{"formula": "CdBeS2", "sg": "#115", "case": "T = 600 K", "xc": "r2SCAN", "lattice thermal conductivity κ_L in the a direction [W/(m K)]": 6.5, "LTC along the b-axis [W/(m K)]": 6.5, "phonon thermal conductivity parallel to c [W/(m K)]": 4.6}
{"formula": "NiIn2Se4", "sg": "P1", "case": "at 300 K", "xc": "r2SCAN+rVV10", "lattice thermal conductivity κ_L in the a direction [W/(m K)]": 1.9, "LTC along the b-axis [W/(m K)]": 2.0, "phonon thermal conductivity parallel to c [W/(m K)]": 2.2}
{"formula": "Ca2SnO4", "sg": "Pbam", "case": "at 600 K", "xc": "r2SCAN", "phonon thermal conductivity (κ_ph) [W/(m K)]": 5.5, "isotope-pure lattice thermal conductivity (LTC) [W/(m K)]": 5.5, "lattice thermal conductivity κ_L for 100 nm grains [W/(m K)]": 4.2, "phonon thermal diffusivity [mm²/s]": 1.8, "constant-volume heat capacity [MJ/(m³ K)]": 2.99, "heat-capacity-weighted phonon–phonon linewidth in per cent of frequency": 3.2}
{"formula": "beta-Lu2Si2O7", "case": "T = 300 K", "xc": "r2SCAN", "phonon thermal conductivity (κ_ph) [W/(m K)]": 9.1, "isotope-pure lattice thermal conductivity (LTC) [W/(m K)]": 9.2, "lattice thermal conductivity κ_L for 100 nm grains [W/(m K)]": 5.2, "phonon thermal diffusivity [mm²/s]": 4.0, "constant-volume heat capacity [MJ/(m³ K)]": 2.26, "heat-capacity-weighted phonon–phonon linewidth in per cent of frequency": 1.6, "measured": "thermal conductivity = 4.4 W/(m K) (295 K)"}
{"formula": "La2SiO4Se", "sg": "#57", "case": "T = 300 K", "xc": "r2SCAN", "lattice thermal conductivity κ_L in the a direction [W/(m K)]": 1.9, "LTC along the b-axis [W/(m K)]": 2.5, "phonon thermal conductivity parallel to c [W/(m K)]": 2.1}
{"formula": "Mg3WN4", "sg": "#31", "case": "T = 300 K", "xc": "r2SCAN", "lattice thermal conductivity κ_L in the a direction [W/(m K)]": 39, "LTC along the b-axis [W/(m K)]": 32, "phonon thermal conductivity parallel to c [W/(m K)]": 42}
{"formula": "K2CaMgSb2", "sg": "#115", "case": "T = 600 K", "xc": "r2SCAN+rVV10", "lattice thermal conductivity κ_L in the a direction [W/(m K)]": 1.2, "LTC along the b-axis [W/(m K)]": 1.2, "phonon thermal conductivity parallel to c [W/(m K)]": 0.63}
{"formula": "LiMnAs", "sg": "P4/nmm", "case": "at 300 K", "xc": "r2SCAN", "lattice thermal conductivity κ_L in the a direction [W/(m K)]": 11, "LTC along the b-axis [W/(m K)]": 11, "phonon thermal conductivity parallel to c [W/(m K)]": 6.3}
{"formula": "Ba2Cu(BO3)2", "sg": "C2/m", "case": "at 300 K", "xc": "r2SCAN", "lattice thermal conductivity κ_L in the a direction [W/(m K)]": 2.0, "LTC along the b-axis [W/(m K)]": 4.9, "phonon thermal conductivity parallel to c [W/(m K)]": 2.9}
{"formula": "MgCdSi2P4", "sg": "#82", "case": "T = 600 K", "xc": "r2SCAN", "lattice thermal conductivity κ_L in the a direction [W/(m K)]": 6.2, "LTC along the b-axis [W/(m K)]": 6.2, "phonon thermal conductivity parallel to c [W/(m K)]": 5.7}
{"formula": "Ba2AlSbSe5", "sg": "#36", "case": "T = 300 K", "xc": "r2SCAN+rVV10", "lattice thermal conductivity κ_L in the a direction [W/(m K)]": 1.5, "LTC along the b-axis [W/(m K)]": 0.42, "phonon thermal conductivity parallel to c [W/(m K)]": 0.51}
{"formula": "SrCa2Bi2", "sg": "#164", "case": "T = 600 K", "xc": "r2SCAN+rVV10", "phonon thermal conductivity (κ_ph) [W/(m K)]": 1.2, "isotope-pure lattice thermal conductivity (LTC) [W/(m K)]": 1.2, "lattice thermal conductivity κ_L for 100 nm grains [W/(m K)]": 0.91, "phonon thermal diffusivity [mm²/s]": 1.1, "constant-volume heat capacity [MJ/(m³ K)]": 1.09, "heat-capacity-weighted phonon–phonon linewidth in per cent of frequency": 3.9}
{"formula": "PtSO4", "sg": "#84", "case": "T = 600 K", "xc": "r2SCAN", "lattice thermal conductivity κ_L in the a direction [W/(m K)]": 7.9, "LTC along the b-axis [W/(m K)]": 7.9, "phonon thermal conductivity parallel to c [W/(m K)]": 11}
{"formula": "NdNbO4", "sg": "#15", "case": "T = 600 K", "xc": "r2SCAN", "lattice thermal conductivity κ_L in the a direction [W/(m K)]": 2.2, "LTC along the b-axis [W/(m K)]": 1.8, "phonon thermal conductivity parallel to c [W/(m K)]": 2.3}
{"formula": "Sc3In3ZrSe8", "sg": "R-3m", "case": "at 300 K", "xc": "r2SCAN+rVV10", "phonon thermal conductivity (κ_ph) [W/(m K)]": 0.92, "isotope-pure lattice thermal conductivity (LTC) [W/(m K)]": 0.93, "lattice thermal conductivity κ_L for 100 nm grains [W/(m K)]": 0.83, "phonon thermal diffusivity [mm²/s]": 0.61, "constant-volume heat capacity [MJ/(m³ K)]": 1.52, "heat-capacity-weighted phonon–phonon linewidth in per cent of frequency": 5.3}
{"formula": "Cu2CdSiSe3S", "sg": "#8", "case": "T = 300 K", "xc": "r2SCAN", "lattice thermal conductivity κ_L in the a direction [W/(m K)]": 3.5, "LTC along the b-axis [W/(m K)]": 3.3, "phonon thermal conductivity parallel to c [W/(m K)]": 3.1}